First-principles data

Formula & Symmetry & Case & Functional & Remark & Result & experiment \\
\hline
Ti$_4$CrSb$_2$ & I4/mcm & - & DFT (r2SCAN) & - & Ti-site V$_{zz}$ 1.59 ×10²¹ V/m²; electric field gradient asymmetry η at the titanium nucleus 0.16; Ti quadrupolar coupling constant C$_Q$ (absolute value) 9.51 MHz; position of the highest-frequency peak in the titanium NQR spectrum 2.03 MHz; Cr-site V$_{zz}$ -1.89 ×10²¹ V/m²; electric field gradient asymmetry η at the chromium nucleus 0.00 & - \\
Rb3VO(CO3)(O2)2 & Cm & - & DFT (r2SCAN) & - & r2SCAN band gap without spin-orbit coupling 2.67 eV & - \\
Mg$_2$Pt$_5$Cu & I4/mmm & - & DFT (r2SCAN) & - & density of states at the Fermi energy 0.56 per eV per atom & - \\
MnPt$_5$Zn$_6$ & Cmmm & - & DFT (r2SCAN) & - & d ln μ/d ln V of the magnetic moment μ 0.46; incompressibility K 173 GPa & - \\
monoclinic aluminium niobate & - & shear strain of +4.5% between the [100] and [010] directions & PET-MAD-S 1.6 (machine-learned potential) & - & E$_{strain}$ 4.672 meV/atom; τ$_{shear}$ 2.778 GPa & - \\
SrVHO$_2$ & P4/mmm & - & DFT (r2SCAN) & - & vib. free energy (50 K) 85 meV/atom; vib. free energy (100 K) 83 meV/atom; vib. free energy (200 K) 75 meV/atom; vib. free energy (298 K) 60 meV/atom; vib. free energy (600 K) -20 meV/atom; vib. free energy (1000 K) -179 meV/atom & - \\
pilsenite (Bi4Te3) & R-3m & - & r2SCAN+rVV10 & - & volume 34.6 Å³ per atom & volume 34.22 Å³/atom (diffraction) \\
Ba$_2$CeWO$_6$ & P-1 & - & r2SCAN+U & - & volume 15.8 Å³ per atom & - \\
ScZnAl2 & Ama2 & - & DFT (r2SCAN) & - & bulk modulus B$_0$ 90 GPa & - \\
Pd$_3$S$_8$ & R-3 & (10-11) slab & DFT (r2SCAN) & - & r²SCAN adsorption energy of H -0.39 eV; OOH adsorption energy (r2SCAN) 4.174 eV; r2SCAN adsorption energy of H relative to that of OOH -4.56 eV & - \\
Al₂Au₂Dy & #129 & - & DFT (r2SCAN) & - & Fermi-level DOS projected onto Dy 5d orbitals (per eV per Dy atom) 0.81; Fermi-level DOS projected onto Au 5d orbitals (per eV per Au atom) 0.090; Fermi-level DOS projected onto Al 3p orbitals (per eV per Al atom) 0.35 & - \\
Pd$_6$AuAl & Cmcm & - & DFT (r2SCAN) & - & magnetization M 0.00 Bohr magnetons per atom & - \\
CsHgTlCl6 & P312 & - & HSEsol & - & effective mass of electrons 0.83 m_0 & - \\
non-crystalline In$_{0.1429}$Ga$_{0.1429}$Zn$_{0.1429}$O$_{0.5714}$ & - & phosphorus replacing gallium ($\mathrm{P_{Ga}}$), site average & DFT (r2SCAN) & the same calculation in HSE06 failed its lab check; a learned potential made the glass; only 1 of 6 sites gave a value & ε(+2/+1) − E$_v$ 1.87 eV; ε(+1/0) − E$_v$ 1.83 eV & - \\
CsAgYBr$_6$ & C2 & - & r2SCAN+rVV10 & - & average Bader charge of Cs 0.88 e; average Bader charge of Ag 0.68 e; average Bader charge of Y 2.09 e; average Bader charge of Br -0.61 e & - \\
La2Rh2Ag & P2/m & +2.4% biaxial strain in the (001) plane, other dimensions held & r2SCAN+SOC & - & calculated band gap 0.00 eV & - \\